Formula; Symmetry; System; Functional; Result
Zr₅In₄Al; P4/mmm, #123; -; r2SCAN; "bare conduction-electron plasma energy E_p 4.48 eV; lowest principal unscreened plasma frequency 2.51 eV; ħω of the lowest plasmon 14.54 eV; opaque-surface solar absorptance α_sol 47 %; luminous transmittance of a 10 nm thick film 29 %; width of the hyperbolic region 0.00 eV"
In3GaO6; R-3; (11-20) surface, ending in In over O, from the bulk band edges; r2SCAN; valence band maximum below the vacuum level 6.2 eV
TaGa; Cmcm; -; r2SCAN; average imaginary part of the interband relative permittivity (800–2500 nm) 37
AuP; Imma, #74; at T = 300 K; r2SCAN; "κ_L along a 13 W m-1 K-1; LTC along the b-axis 23 W m-1 K-1; lattice thermal conductivity along the c axis 7.5 W m-1 K-1"
CoBO₃; R3̄c, #167; -; r²SCAN+U; "energy above the convex hull 49 meV per atom; mass density 4.99 g/cc"
D022 VAl₃; -; +2% biaxial strain parallel to (110); r2SCAN; V/N 15 Å3/atom
Y2Pt; C2/m; -; r2SCAN; "occupation n_4d per Y atom 2.0; occupied Y 4d band center relative to the Fermi level -1.91 eV; occupation n_5d per Pt atom 9.0"
MgCd₄S₅; R3m, #160; -; r²SCAN+rVV10 and r²SCAN; "k²_max (thickness-shear mode) 5.9 %; highest transverse thin-film piezoelectric coefficient e_31,f 0.39 C/m2; highest figure of merit for piezoelectric energy harvesting 2.0 GPa"
Cs₂AgMnS₄; Fddd, #70; -; HSE06; computed E_gap 1.0 eV
In7GaO12; C2/c; (110) surface, ending in InO2 over Ga2O2, from the bulk band edges; r2SCAN; surface electron affinity 5.0 eV
RbTl₂ReF₈; P2/m, #10; -; r2SCAN; E_form -2.3 eV/atom
R-3m KPrO2(10-14) on R3m GeTe(11-20); -; -; r²SCAN+rVV10; "W_sep 0.675 J m-2; shortest interatomic distance across the interface 1.80 angstrom; interface dipole -2.17 eV"
MgTe2O5; Pbcn; holes; r²SCAN + SOC; "peak τ-scaled power factor σS²/τ at 300 K 4.6 ×10¹⁰ W/(m K² s); peak τ-scaled power factor σS²/τ at 600 K 12 ×10¹⁰ W/(m K² s); peak τ-scaled power factor σS²/τ at 900 K 21 ×10¹⁰ W/(m K² s)"
W₂Se₃S; P6̄m2, #187; -; HSE06 + SOC; "intrinsic Seebeck coefficient at 600 K with DOS scattering -498 μV K⁻¹; intrinsic Seebeck coefficient at 900 K with DOS scattering -370 μV K⁻¹"
MgHf₂Rh₂; P4/mbm, #127; -; r2SCAN; V/N 18 Å3/atom
weberite-type La₃TaO₇; -; -; PBEsol ΔSCF, scaled to measurement; estimated energy of the first Ce³⁺ 4f–5d absorption band 3.06 eV